Calculated properties

When a Ce-for-Lu substitution (Ce_Lu) in rhombohedral RbLuO2 in No. 166 (growth conditions giving the lowest defect formation energy) is calculated with r²SCAN with HSE06 band edges, the formation energy with Fermi level in mid gap is -0.52 eV.

We ran r²SCAN+rVV10 on orthorhombic Co2PdBi in No. 26 and found that its density is 11.21 g/cm³, its energy above competing phases is 68 meV/atom, its cohesive energy is 4.33 eV/atom and its states at Fermi level is 0.58 per eV per atom.

We ran r²SCAN on monoclinic Sc2Hf3TaN6 in No. 12 and found that its colour CIELAB (L*) is 94, its colour CIELAB (a*) is -3, its colour CIELAB (b*) is 12 and its colour CIELAB (C*) is 12.

When Ru3Al2Sn in P4/mmm is calculated with r²SCAN, the states at the Fermi level per eV per atom of its element (Ru 4d) is 1.21, the states at the Fermi level per eV per atom of its element (Al 3p) is 0.13, the states at the Fermi level per eV per atom of its element (Sn 5s) is 0.009 and the states at the Fermi level per eV per atom of its element (Sn 5p) is 0.11.

When YPt5Al2 in I4/mmm is calculated with r²SCAN, the resistivity times mean free path along worst axis is 23.9 ×10⁻¹⁶ Ω m².

When trigonal TiP2O6F2 in No. 164 is calculated with r²SCAN+rVV10, the calculated layer band gap is 2.83 eV.

We ran Meep, on r²SCAN+U with the gap of HSE06 on monoclinic Ti4SnV2O15 in No. 15 and found that its wire-grid extinction ratio at 248 nm is 43.9 dB and its wire-grid transmittance at 248 nm is 40 %.

When monoclinic Ba6Sc2Al4O15 in No. 13 is calculated with r²SCAN, the electron mass (along a) is 0.50 m_e, the electron mass (along b) is 0.88 m_e and the electron mass (along c) is 1.5 m_e.

When Zr2RhAs in P21/m is calculated with r²SCAN, the electrons per atom (filled shells, As 4p) is 3.8 and the band centre from the Fermi level (filled shells, As 4p) is -4.04 eV.

When monoclinic LiTl2UCl6 in No. 14 is calculated with r²SCAN+U, the field gradient Vzz (Li) is -0.012 ×10²¹ V/m², the field gradient's asymmetry (Li) is 0.54, the quadrupole coupling size (Li) is 0.011 MHz, the highest NQR line (Li) is 0.006 MHz, the field gradient Vzz (Tl) is -3.59 ×10²¹ V/m² and the field gradient's asymmetry (Tl) is 0.41.

We ran HSE06 + spin-orbit coupling on holes in the valence band of pyrite-type PtN2 and found that its highest power factor over relaxation time (with a coefficient of at least 100 microvolt per K, 300 K) is 22 ×10¹⁰ W/(m K² s).

When tetragonal Ti3NbFe2 in No. 123 is calculated with r²SCAN, the site moments (Fe) is 1.17 μB.

As measured, unstrained MnTe (P63/mmc) has a volume of 26.62 Å³/atom (diffraction). We ran HSE on orthorhombic MnTe in No. 36 (+1.6% uniaxial deformation along [100]) and found that its volume is 32.6 Å³ per atom.

When trigonal BaMo(PO4)2 in No. 147 is calculated with HSE, the calculated band gap is 1.94 eV.

We ran r²SCAN+rVV10 on monoclinic PbHgIn2I4 in No. 12 and found that its energy above hull is 26 meV/atom, its cohesive energy is 2.38 eV/atom, its density is 6.38 g/cm³ and its formation energy with spin-orbit coupling is -0.463 eV/atom.

We ran r²SCAN on scheelite-type BiAsO4 and found that its electron Frohlich coupling is 2.30, its electron polaron binding is 118 meV, its electron polaron mass is 0.93 m_e, its hole Frohlich coupling is 3.19, its hole polaron binding is 166 meV and its hole polaron mass is 2.3 m_e.

As measured, Ce3Si2S8Br (C2/c) has a band gap of 2.82 eV (monoclinic). When monoclinic Ce3Si2S8Br in No. 15 is calculated with HSE, the calculated band gap is 3.69 eV.

When C14 ScRu2 is calculated with r²SCAN, the shear modulus is 52.0 GPa, the Young's modulus is 144 GPa, the Poisson ratio is 0.38, the density is 8.48 g/cm³, the hydrostatic bulk modulus is 205 GPa and the universal anisotropy index is 0.04.

When tetragonal In2GaAs3 in No. 119 is calculated with HSE06 + spin-orbit coupling, the undoped Seebeck coefficient with scattering by density of states (300 K) is -817 μV/K, the undoped Seebeck coefficient with scattering by density of states (600 K) is -391 μV/K and the undoped Seebeck coefficient with scattering by density of states (900 K) is -248 μV/K.

When holes in Li2Ti6O13 in C2/m is calculated with r²SCAN + spin-orbit coupling (remark: The holes are so heavy that they may hop rather than move in bands, which the calculation assumes), the Seebeck coefficient at 600 K (doping 1e+18 per cm³) is 832 μV/K, the Seebeck coefficient at 600 K (doping 1e+19 per cm³) is 633 μV/K, the Seebeck coefficient at 600 K (doping 1e+20 per cm³) is 435 μV/K and the Seebeck coefficient at 600 K (doping 1e+21 per cm³) is 236 μV/K.

When NiSn2Te2F2 in P-4m2 is calculated with r²SCAN, the reflectance (450 nm) is 41 %, the reflectance (550 nm) is 38 %, the reflectance (633 nm) is 38 % and the reflectance (650 nm) is 37 %.

We ran r²SCAN on Li2CaGeBr6 in C2/c and found that its r2SCAN gap without the coupling is 3.92 eV.

We ran r²SCAN + spin-orbit coupling on conduction electrons in monoclinic LiErO2 in No. 14 and found that its highest power factor over relaxation time (300 K) is 2.9 ×10¹⁰ W/(m K² s), its highest power factor over relaxation time (600 K) is 7.9 ×10¹⁰ W/(m K² s) and its highest power factor over relaxation time (900 K) is 14 ×10¹⁰ W/(m K² s).

When HoOF in R-3m is calculated with r²SCAN, the vibrational free energy (50 K) is 55 meV/atom, the vibrational free energy (100 K) is 53 meV/atom, the vibrational free energy (200 K) is 42 meV/atom, the vibrational free energy (298 K) is 23 meV/atom, the vibrational free energy (600 K) is -75 meV/atom and the vibrational free energy (1000 K) is -261 meV/atom.